Simulation summary

According to DFT-r2SCAN, rhombohedral ordered Zr$_{0.25}$Ti$_{0.75}$S$_2$ (R-3m) (external pressure of 1.5 GPa) (remark: without LO-TO splitting) has a maximum zone-center phonon frequency (no LO-TO splitting) of 380 cm^-1.
At the SG4 level, rhombohedral CdMgSeTe (R3m) (remark: without LO-TO splitting) shows a maximum zone-center phonon frequency (no LO-TO splitting) of 247 cm^-1.
At the DFT-PBEsol level, CaMg5P4 (P-3m1) (+0.8% biaxial strain in the (0001) plane) (remark: without LO-TO splitting) shows a maximum zone-center phonon frequency (no LO-TO splitting) of 342 cm^-1.
According to r2SCAN+rVV10, tetragonal AgAlSiTe$_4$ (I-4) (remark: without LO-TO splitting) has a maximum zone-center phonon frequency (no LO-TO splitting) of 363 cm^-1.
According to DFT-r2SCAN, full-Heusler TaFe$_2$Al (Fm-3m) (remark: without LO-TO splitting) has a maximum zone-center phonon frequency (no LO-TO splitting) of 349 cm^-1.
According to optB88-vdW, cubic CaZrO3 (Pm-3m) (remark: doubtful: the result may have an error that comes from the set-up or the analysis; without LO-TO splitting) has a maximum zone-center phonon frequency (no LO-TO splitting) of 593 cm^-1.
According to r2SCAN+rVV10, hexagonal Hg$_3$AsS$_4$Cl (P6$_3$mc) (remark: without LO-TO splitting) has a maximum zone-center phonon frequency (no LO-TO splitting) of 384 cm^-1.
At the PET-OMat-S (machine-learned potential) level, monoclinic TiTaNiAl$_5$ (P2) (remark: without LO-TO splitting) shows a maximum zone-center phonon frequency (no LO-TO splitting) of 383 cm^-1.
According to DFT-r2SCAN, rhombohedral CaRuF$_6$ (R-3) (remark: without LO-TO splitting) has a maximum zone-center phonon frequency (no LO-TO splitting) of 627 cm^-1.
At the r2SCAN+rVV10 level, monoclinic Ca$_2$LaAgSe$_4$ (P2/m) (remark: without LO-TO splitting) shows a maximum zone-center phonon frequency (no LO-TO splitting) of 238 cm^-1.
At the DFT-r2SCAN level, hexagonal VNi$_7$ (P-6m2) (remark: without LO-TO splitting) shows a maximum zone-center phonon frequency (no LO-TO splitting) of 304 cm^-1.
At the DFT-r2SCAN level, NbO(PO4) (P4/n) (remark: without LO-TO splitting) shows a maximum zone-center phonon frequency (no LO-TO splitting) of 1172 cm^-1.
At the DFT-r2SCAN level, KLiHfF6 (P-31c) (remark: without LO-TO splitting) shows a maximum zone-center phonon frequency (no LO-TO splitting) of 589 cm^-1.
At the PET-OMAD-S (machine-learned potential) level, orthorhombic ordered Ga$_{0.5}$Al$_{0.5}$Sb (Pmm2) (remark: without LO-TO splitting) shows a maximum zone-center phonon frequency (no LO-TO splitting) of 327 cm^-1.
At the MACE-MPA-0 (machine-learned potential) level, orthorhombic SrPbTi$_2$O$_6$ (Pmm2) (remark: without LO-TO splitting) shows a maximum zone-center phonon frequency (no LO-TO splitting) of 703 cm^-1.
At the MS2 level, Ag2MoO4 (Fd-3m) (remark: without LO-TO splitting) shows a maximum zone-center phonon frequency (no LO-TO splitting) of 853 cm^-1. In experiments on Ag2MoO4 (Fd-3m), the highest zone-centre phonon is 873 cm⁻¹ (powder, micro-Raman).
According to DFT-PBEsol, TeO2 (Fdd2) (at 10 GPa) (remark: without LO-TO splitting) has a maximum zone-center phonon frequency (no LO-TO splitting) of 698 cm^-1. Experiment gives TeO2 (alpha-TeO2 tetragonal, P41212) at ambient pressure a highest zone-centre phonon of 784 cm⁻¹ (single crystal, polarized Raman).
According to DFT-r2SCAN, orthorhombic ThOF$_2$ (Pmmn) (remark: without LO-TO splitting) has a maximum zone-center phonon frequency (no LO-TO splitting) of 551 cm^-1.
At the DFT-r2SCAN level, rhombohedral InAl$_3$P$_2$Sb$_2$ (R3m) (+1.5% biaxial (0001) strain at constant perpendicular cell length) (remark: without LO-TO splitting) shows a maximum zone-center phonon frequency (no LO-TO splitting) of 425 cm^-1.
At the PET-MAD-S 1.6 (machine-learned potential) level, monoclinic Cs$_2$BaI$_4$ (C2/m) (remark: without LO-TO splitting) shows a maximum zone-center phonon frequency (no LO-TO splitting) of 104 cm^-1.
At the PET-OMAD-S (machine-learned potential) level, orthorhombic ScAl$_2$Ga$_2$N$_5$ (Imm2) (remark: without LO-TO splitting) shows a maximum zone-center phonon frequency (no LO-TO splitting) of 770 cm^-1.
At the DFT-PBEsol level, cubic ZnIr$_2$S$_4$ (Fd-3m) (remark: without LO-TO splitting) shows a maximum zone-center phonon frequency (no LO-TO splitting) of 402 cm^-1.
According to DFT-HSE06, epsilon1-Cu3Ge (Pmmn) (-1.5% uniaxial strain along [001]) (remark: without LO-TO splitting) has a maximum zone-center phonon frequency (no LO-TO splitting) of 230 cm^-1.
According to HISS+SOC, hexagonal LaPdSi (P-6m2) (remark: without LO-TO splitting) has a maximum zone-center phonon frequency (no LO-TO splitting) of 300 cm^-1.
According to DFT-r2SCAN, monoclinic Bi$_2$SnF$_8$ (C2/m) (remark: has imaginary modes; without LO-TO splitting) has a maximum zone-center phonon frequency (no LO-TO splitting) of 422 cm^-1.
According to DFT-HSE06, distorted-rutile NbO$_2$ (I4$_1$/a) (remark: without LO-TO splitting) has a maximum zone-center phonon frequency (no LO-TO splitting) of 834 cm^-1.
According to DFT-r2SCAN, RbK2OsO4 (I-4m2) (remark: has imaginary modes; without LO-TO splitting) has a maximum zone-center phonon frequency (no LO-TO splitting) of 858 cm^-1.
According to DFT-r2SCAN, hexagonal Mg$_2$LaHgP$_3$ (P6$_3$/mmc) (ε_[11-20] = +1.2%, uniaxial) (remark: without LO-TO splitting) has a maximum zone-center phonon frequency (no LO-TO splitting) of 380 cm^-1.
At the r2SCAN+U level, trigonal Mn$_4$Ta$_2$O$_9$ (P-3c1) (remark: without LO-TO splitting) shows a maximum zone-center phonon frequency (no LO-TO splitting) of 781 cm^-1. In the lab, it shows a highest zone-centre phonon of 789 cm⁻¹ (polycrystal, 295 K, Raman).
At the r2SCAN+rVV10 level, rhombohedral SnSe (R-3m) (lattice parameters set to GeSe values) (remark: without LO-TO splitting) shows a maximum zone-center phonon frequency (no LO-TO splitting) of 236 cm^-1.
According to DFT-r2SCAN, CaSnP4O12 (C2/c) (remark: has imaginary modes; without LO-TO splitting) has a maximum zone-center phonon frequency (no LO-TO splitting) of 1290 cm^-1.
At the HSE12 level, tetragonal CaCuPtSi$_2$ (I-4m2) (remark: without LO-TO splitting) shows a maximum zone-center phonon frequency (no LO-TO splitting) of 406 cm^-1.